Computed values

[a Pourbaix diagram (r2SCAN+rVV10, with tabulated energies of ions and oxides)] Ag2 Cl5 K3 in Imm2, #44, pH: 7: ΔG_pbx (pH 7, 1.23 V) = 0.32 eV/atom, atomic fraction lost to dissolution or gas evolution at pH 7 and 1.23 V (excluding O and H) = 100 %, volume ratio of oxygen-containing solid products to the parent phase at pH 7 and 1.23 V = 0.0
[a Pourbaix diagram (r2SCAN, with tabulated energies of ions and oxides)] rhombohedral LaAlO₃, pH: 7: ΔG_pbx (pH 7, 1.23 V) = 0.10 eV/atom, atomic fraction lost to dissolution or gas evolution at pH 7 and 1.23 V (excluding O and H) = 50 %
[a Pourbaix diagram (r2SCAN, with tabulated energies of ions and oxides)] B1 Na2 Pt2 in P4/mbm, #127, pH: 7: ΔG_pbx (pH 7, 1.23 V) = 2.84 eV/atom, atomic fraction lost to dissolution or gas evolution at pH 7 and 1.23 V (excluding O and H) = 60 %, volume ratio of oxygen-containing solid products to the parent phase at pH 7 and 1.23 V = 0.8